DFT results

- elemental sodium (Na) [#229]: PBEsol (remark: doubtful) linear CTE α_avg (300 K) 63.65 ppm/°C, average Grüneisen parameter at 300 K 1.304, Cp at 300 K 26.73 J/(mol K), entropy (298.15 K) 49.10 J/(mol K); vs observed: linear thermal expansion coefficient 71 10⁻⁶/K, Grüneisen parameter 1.25 (293 K, from expansion), heat capacity 28.24 J/(mol K) (bcc, 298 K), standard entropy 51.21 J/(mol K) (298 K)
- ordered Rb0.75K0.25H [#221]: PBEsol (remark: doubtful) linear CTE α_avg (300 K) 38.70 ppm/°C, average Grüneisen parameter at 300 K 1.173, Cp at 300 K 40.58 J/(mol K), entropy (298.15 K) 60.46 J/(mol K)
- B6NbTi2 [#166]: PBEsol linear CTE α_avg (300 K) 4.771 ppm/°C, average Grüneisen parameter at 300 K 1.362, Cp at 300 K 136.89 J/(mol K), entropy (298.15 K) 91.17 J/(mol K)
- B2 caesium bromide (CsBr), P = 2 GPa: PET-OMAD-S (machine-learned potential) linear CTE α_avg (300 K) 30.15 ppm/°C, average Grüneisen parameter at 300 K 1.933, Cp at 300 K 51.92 J/(mol K), entropy (298.15 K) 104.94 J/(mol K); vs observed: CsBr (CsCl structure, Pm-3m) at ambient pressure: linear thermal expansion coefficient 46.1 10⁻⁶/K (300 K, X-ray), Grüneisen parameter 2 (high-temperature limit); CsBr (Pm-3m) at ambient pressure: heat capacity 52.2 J/(mol K) (298.15 K), standard entropy 113.1 J/(mol K) (298 K)
- rock-salt calcium monosulfide (CaS) [#225]: PBE linear CTE α_avg (300 K) 14.53 ppm/°C, average Grüneisen parameter at 300 K 1.510, Cp at 300 K 47.20 J/(mol K), entropy (298.15 K) 57.70 J/(mol K); vs observed: linear thermal expansion coefficient 13.4 10⁻⁶/K (295 to 723.15 K, high-temperature X-ray powder diffraction), heat capacity 47.4 J/(mol K) (single crystal, 298 K), standard entropy 13.5 cal/(mol K) (crystalline solid, 298.15 K, low-temperature calorimetry)
- ordered KBr0.25Cl0.75 [#221]: PBEsol linear CTE α_avg (300 K) 39.23 ppm/°C, average Grüneisen parameter at 300 K 1.631, Cp at 300 K 51.52 J/(mol K), entropy (298.15 K) 86.96 J/(mol K)
- rock-salt CaO [Fm-3m], at 16 GPa: PBEsol linear CTE α_avg (300 K) 6.408 ppm/°C, average Grüneisen parameter at 300 K 1.291, Cp at 300 K 40.08 J/(mol K), entropy (298.15 K) 33.88 J/(mol K); vs observed: CaO (B1, Fm-3m) at ambient pressure: heat capacity 42.1 J/(mol K) (298.15 K); CaO (Fm-3m) at ambient pressure: linear thermal expansion coefficient 14 10⁻⁶/K (ceramic, 298 to 1073 K, 96.3% dense), Grüneisen parameter 1.27, standard entropy 39.75 J/(mol K)
- Cu [Fm-3m]: PET-OMAD-S (machine-learned potential) linear CTE α_avg (300 K) 15.74 ppm/°C, average Grüneisen parameter at 300 K 2.084, Cp at 300 K 24.19 J/(mol K), entropy (298.15 K) 31.73 J/(mol K); vs observed: linear thermal expansion coefficient 17 10⁻⁶/K (annealed), Grüneisen parameter 2 (fcc), heat capacity 24.5 J/(mol K) (fcc, 293 K), standard entropy 33.15 J/(mol K) (298.15 K)
- IrRu [#123]: PET-OMAD-S (machine-learned potential) linear CTE α_avg (300 K) 6.560 ppm/°C, average Grüneisen parameter at 300 K 2.371, Cp at 300 K 47.88 J/(mol K), entropy (298.15 K) 63.34 J/(mol K)
- GePb [#216]: PBEsol linear CTE α_avg (300 K) 6.212 ppm/°C, average Grüneisen parameter at 300 K 0.610, Cp at 300 K 48.64 J/(mol K), entropy (298.15 K) 92.08 J/(mol K)
- rock-salt lithium bromide (LiBr): PBEsol linear CTE α_avg (300 K) 43.44 ppm/°C, average Grüneisen parameter at 300 K 1.916, Cp at 300 K 50.62 J/(mol K), entropy (298.15 K) 71.88 J/(mol K); vs observed: linear thermal expansion coefficient 50 10⁻⁶/K (NaCl type), Grüneisen parameter 1.82 (rock salt, 295 K), heat capacity 48.91 J/(mol K) (298 K), standard entropy 74.3 J/(mol K) (298 K)
- Y3Mg2Tl [P-3m1]: PET-OMAD-S (machine-learned potential) linear CTE α_avg (300 K) 15.59 ppm/°C, average Grüneisen parameter at 300 K 1.431, Cp at 300 K 146.82 J/(mol K), entropy (298.15 K) 246.06 J/(mol K)
- half-Heusler TiNiSn [F-43m]: PBEsol linear CTE α_avg (300 K) 8.467 ppm/°C, average Grüneisen parameter at 300 K 1.553, Cp at 300 K 69.81 J/(mol K), entropy (298.15 K) 86.13 J/(mol K); vs observed: linear thermal expansion coefficient 10.3 10⁻⁶/K (cubic half-Heusler, 295 K, temperature-dependent powder X-ray diffraction)
- B2 PtSc [#221]: PET-OMAD-S (machine-learned potential) linear CTE α_avg (300 K) 14.96 ppm/°C, average Grüneisen parameter at 300 K 2.688, Cp at 300 K 49.46 J/(mol K), entropy (298.15 K) 85.44 J/(mol K)
- CdY [#221]: PET-OMAD-S (machine-learned potential) linear CTE α_avg (300 K) 14.24 ppm/°C, average Grüneisen parameter at 300 K 1.529, Cp at 300 K 49.84 J/(mol K), entropy (298.15 K) 91.64 J/(mol K)
- cubic diamond (carbon) (C), P = 3 GPa: PET-OMAD-S (machine-learned potential) linear CTE α_avg (300 K) 1.283 ppm/°C, average Grüneisen parameter at 300 K 0.874, Cp at 300 K 6.454 J/(mol K), entropy (298.15 K) 2.479 J/(mol K); vs observed: C (diamond, Fd-3m) at ambient pressure: linear thermal expansion coefficient 1 10⁻⁶/K (below 500 C), Grüneisen parameter 1.1 (derived from expansion, compressibility and heat capacity), heat capacity 6.113 J/(mol K) (298 K), standard entropy 2.4 J/(mol K) (298 K)
- B4HfSc [#47]: PET-OMAD-S (machine-learned potential) linear CTE α_avg (300 K) 4.637 ppm/°C, average Grüneisen parameter at 300 K 1.008, Cp at 300 K 99.06 J/(mol K), entropy (298.15 K) 79.08 J/(mol K)
- CaPbTe2 [#123]: PBEsol linear CTE α_avg (300 K) 21.30 ppm/°C, average Grüneisen parameter at 300 K 2.180, Cp at 300 K 101.92 J/(mol K), entropy (298.15 K) 194.04 J/(mol K)
- NaI [Fm-3m], at 1 GPa: PET-OMAD-S (machine-learned potential) linear CTE α_avg (300 K) 34.88 ppm/°C, average Grüneisen parameter at 300 K 1.669, Cp at 300 K 51.36 J/(mol K), entropy (298.15 K) 94.58 J/(mol K); vs observed: NaI (Fm-3m) at ambient pressure: linear thermal expansion coefficient 45 10⁻⁶/K (300 K), Grüneisen parameter 1.71 (high-temperature limit, thermal expansion data), heat capacity 12.48 cal/(mol K) (298 K), standard entropy 98.5 J/(mol K) (298 K)
- chalcopyrite copper aluminium disulphide (CuAlS2): PET-OMAD-S (machine-learned potential) linear CTE α_avg (300 K) 6.444 ppm/°C, average Grüneisen parameter at 300 K 0.846, Cp at 300 K 87.16 J/(mol K), entropy (298.15 K) 108.60 J/(mol K)
- B6Lu2Zr [#166]: PET-OMAD-S (machine-learned potential) linear CTE α_avg (300 K) 20.62 ppm/°C, average Grüneisen parameter at 300 K 3.766, Cp at 300 K 169.47 J/(mol K), entropy (298.15 K) 153.63 J/(mol K)
- rock-salt ScS [Fm-3m], at 7.5 GPa: PBEsol linear CTE α_avg (300 K) 8.975 ppm/°C, average Grüneisen parameter at 300 K 1.668, Cp at 300 K 44.82 J/(mol K), entropy (298.15 K) 48.24 J/(mol K)
- NaCl-type scandium monoantimonide (ScSb): PBEsol linear CTE α_avg (300 K) 11.53 ppm/°C, average Grüneisen parameter at 300 K 1.550, Cp at 300 K 48.46 J/(mol K), entropy (298.15 K) 69.98 J/(mol K)
- H8LuTi3 [#221]: PET-OMAD-S (machine-learned potential) linear CTE α_avg (300 K) 8.834 ppm/°C, average Grüneisen parameter at 300 K 1.252, Cp at 300 K 117.89 J/(mol K), entropy (298.15 K) 126.8 J/(mol K)
- rock-salt yttrium monoselenide (YSe): LDA linear CTE α_avg (300 K) 11.51 ppm/°C, average Grüneisen parameter at 300 K 1.817, Cp at 300 K 49.20 J/(mol K), entropy (298.15 K) 73.60 J/(mol K)
- ordered Zr0.25Ti0.75O2 [#21]: PET-OMAD-S (machine-learned potential) linear CTE α_avg (300 K) 5.763 ppm/°C, average Grüneisen parameter at 300 K 1.176, Cp at 300 K 57.09 J/(mol K), entropy (298.15 K) 55.29 J/(mol K)
- rock-salt zirconium(III) nitride (ZrN): PBEsol linear CTE α_avg (300 K) 6.220 ppm/°C, average Grüneisen parameter at 300 K 1.804, Cp at 300 K 40.10 J/(mol K), entropy (298.15 K) 37.94 J/(mol K); vs observed: linear thermal expansion coefficient 7.2 10⁻⁶/K (B1 (NaCl)), heat capacity 40.4 J/(mol K) (298 K), standard entropy 38.86 J/(mol K) (298 K)
- rock-salt calcium monoselenide (CaSe): PET-OMAD-S (machine-learned potential) linear CTE α_avg (300 K) 15.13 ppm/°C, average Grüneisen parameter at 300 K 1.404, Cp at 300 K 48.56 J/(mol K), entropy (298.15 K) 70.66 J/(mol K); vs observed: heat capacity 48.1 J/(mol K) (B1, 298.15 K), standard entropy 69.1 J/(mol K) (298 K)
- B4MgSc [#47]: PBEsol linear CTE α_avg (300 K) 6.620 ppm/°C, average Grüneisen parameter at 300 K 1.260, Cp at 300 K 96.78 J/(mol K), entropy (298.15 K) 66.66 J/(mol K)
- CsCl-type AlOs: PBEsol linear CTE α_avg (300 K) 7.183 ppm/°C, average Grüneisen parameter at 300 K 1.972, Cp at 300 K 45.82 J/(mol K), entropy (298.15 K) 55.34 J/(mol K)
- B8Hf3Nb [#191]: PBEsol linear CTE α_avg (300 K) 5.038 ppm/°C, average Grüneisen parameter at 300 K 1.478, Cp at 300 K 194.2 J/(mol K), entropy (298.15 K) 164.4 J/(mol K)
- rock-salt NaF [Fm-3m]: PBEsol linear CTE α_avg (300 K) 31.84 ppm/°C, average Grüneisen parameter at 300 K 1.571, Cp at 300 K 47.20 J/(mol K), entropy (298.15 K) 51.32 J/(mol K); vs observed: linear thermal expansion coefficient 33.13 10⁻⁶/K (300 K), Grüneisen parameter 1.51 (298 K), heat capacity 45.88 J/(mol K) (276.2 K), standard entropy 51.5 J/(mol K) (298.15 K)